At the HSE06+D3 level, Be2STe in I-42d, tetragonal shows an average volume per atom of 17.2 Å³/atom.
At the r2SCAN level, Ti2Nb6Pt in C2/m shows a ρλ product along the least favorable axis of 12.8 ×10⁻¹⁶ Ω m².
According to r2SCANh, 1T-PtS2 has an average volume per atom of 20.7 Å³/atom. In the lab, it shows a volume of 18.26 Å³/atom (diffraction).
At the PET-OMat-S (machine-learned potential) level, the Mg-Zr-Pd-Ag compound MgZrPdAg in F-43m, cubic shows a Voigt–Reuss–Hill shear modulus of 25.19 GPa, a Hill-averaged Young's modulus of 69.77 GPa, a stiffness matrix element C11 of 122.4 GPa, a stiffness matrix element C12 of 90.44 GPa, a stiffness matrix element C44 of 34.16 GPa and a Poisson's ratio (Hill) of 0.385.
According to r2SCAN, Sc5Au3 in P63/mcm has a Sc-3d N(E_F) per eV per Sc atom of 1.52 and an Au-5d N(E_F) per eV per Au atom of 0.061.
According to r2SCAN, Ca3In2(SeO3)6 in R-3c has an electron effective mass m_n* (density of states) of 2.1 m0, an effective conduction band density of states (300 K) of 7.6e+19 cm⁻³, a ΔE to next CB of 0.00 eV, a hole effective mass m_p* of 26 m0, a hole density-of-states effective mass of 23 m0 and a N_v at 300 K of 2.8e+21 cm⁻³.
At the r2SCAN+rVV10 level, GeORbSe2Tl in C2/m, monoclinic shows a number of 4p electrons per selenium atom in filled states of 4.6 and a band center ε_4p − E_VBM of occupied Se states of -1.80 eV.
At the r2SCAN level, NbCuP2 (niobium copper phosphide) in Pnma, orthorhombic shows a density of states at the Fermi level of 0.36 per eV per atom.
According to r2SCAN with hybrid band edges, a Si channel with an a-Er0.6Si0.4O1.7 dielectric (remark: a learned potential made the glass; this method failed its lab check; 4f levels left out) has a CBO (barrier for electrons) of 2.147 eV and a VBO (barrier for holes) of 3.586 eV.
At the r2SCAN + SOC level, the Fe-Rh-Ir compound FeRh5Ir2 in I4/mmm, tetragonal shows a m_orb(Ir) for M ∥ [0 1 −0.05] of 0.002 μ_B.
According to r2SCAN, the Sc-Hf-Ir compound Sc2HfIr2 in P-3m1, trigonal has a Sc-site V_zz of -2.58 ×10²¹ V/m², a (V_xx − V_yy)/V_zz at the Sc site of 0.00, a modulus of the scandium nuclear quadrupole coupling e²Qq/h of 13.7 MHz, a highest Sc NQR frequency of 2.94 MHz and a (V_xx − V_yy)/V_zz at the Hf site of 0.00.
At the r2SCAN level, Co4Sn5 in P21/m shows a calculated SOC-corrected band gap of 0.00 eV.
According to r2SCAN, PbTbCuSe3 (lead terbium copper selenide) in Pnma, orthorhombic has an average volume per atom of 24.4 Å³/atom.
At the r2SCAN + SOC level, hole-type charge carriers in Al2Cu2S3Te in C2, monoclinic shows a S at carrier concentration 1e+18 cm⁻³ and T = 300 K of 519 uV/K, a S at carrier concentration 1e+19 cm⁻³ and T = 300 K of 326 uV/K, a S at carrier concentration 1e+20 cm⁻³ and T = 300 K of 173 uV/K and a S at carrier concentration 1e+21 cm⁻³ and T = 300 K of 105 uV/K.
According to r2SCAN, AsGePt6Sr2 in C2/m, monoclinic has a Sr-4d N(E_F) per eV per Sr atom of 0.15, a Pt-5d N(E_F) per eV per Pt atom of 0.25, a Ge-4s N(E_F) per eV per Ge atom of 0.014, a Ge-4p N(E_F) per eV per Ge atom of 0.33, an As-4s N(E_F) per eV per As atom of 0.040 and an As-4p N(E_F) per eV per As atom of 0.37.
At the r2SCAN+rVV10 level, AgKLiS4Sb in I-4, tetragonal shows a density of 3.49 g cm⁻³, a signed distance to the hull of all other phases (positive above) of 5 meV per atom and a crystal binding energy relative to isolated atoms of 3.36 eV per atom.